Computed values

## MnCr14V (Cmmm)
r²SCAN results
volume: 13.0 Å³/atom

## NbCrN (P4/nmm)
MACE-MPA-0 (machine-learned potential) results
volume: 11.3 Å³/atom
lab value: volume = 11.36 Å³/atom (diffraction)

## bismuth oxytelluride (Bi2O2Te) (I4/mmm)
GGA-PBEsol results
remark: doubtful: it relaxed to a cell whose proportions differ from the given one's by over 8%
volume: 19.9 Å³/atom

## TaCs3S4 (I-42m)
rSCAN results
volume: 45.8 Å³/atom
lab value: TaCs3S4 (Pnma): volume = 35.46 Å³/atom (153 K, diffraction)

## Zn2PtPd3Ca4 (C2)
AM05 results
volume: 20.6 Å³/atom

## WTl2Cl6 (Fm-3m)
PET-OMat-S (machine-learned potential) results
volume: 28.7 Å³/atom

## Ir2MnY2 (Immm)
r²SCAN results
volume: 20.3 Å³/atom

## SnB2VO6 (R-3), -2.4% uniaxial strain along [0001]
GGA-PBEsol results
volume: 10.6 Å³/atom

## NaClO4 (Pnma)
r²SCAN results
volume: 12.7 Å³/atom
lab value: NaClO4 (Cmcm): volume = 13.58 Å³/atom (diffraction)

## Ti2PtPdGa2 (P-6m2), at 4 GPa
PET-MAD-S 1.6 (machine-learned potential) results
volume: 14.7 Å³/atom

## TaInF6 (R-3m)
r²SCAN results
volume: 16.9 Å³/atom

## Al4Ga2RhSr (P4/mmm)
GGA-PBEsol results
volume: 18.7 Å³/atom

## V2RuBaO8 (P-3)
r²SCAN results
volume: 14.9 Å³/atom

## Bi2OSe2 (P4/nmm)
vdW-DF3-opt2 results
volume: 24.2 Å³/atom

## In2ZnPdIr2Hf3 (Amm2)
r²SCAN results
volume: 17.9 Å³/atom

## ZnYbTlCl7 (Cm)
r²SCAN results
volume: 30.1 Å³/atom

## Mo2CSi (Pmn21)
HSEsol+SOC results
volume: 12.4 Å³/atom

## Zn3Pt12Mo (P4/mmm)
r²SCAN results
volume: 14.9 Å³/atom

## RbHfF5 (Cmce)
r²SCAN results
volume: 14.9 Å³/atom
lab value: RbHfF5 (P21/c): volume = 14.90 Å³/atom (diffraction)

## ZrTaGaC (P-3m1), P-3m1 order with 17% unlike pairs
GGA-PBEsol results
volume: 15.2 Å³/atom

## ZnMg5SSe5 (R3)
r²SCAN results
volume: 25.0 Å³/atom

## Ru8Ga (I4/mmm)
HSE results
volume: 13.4 Å³/atom

## Mg5SbI4 (I4/m)
r²SCAN+rVV10 results
volume: 29.9 Å³/atom

## Ti2AsSe2 (R-3m)
r²SCAN+rVV10 results
volume: 20.1 Å³/atom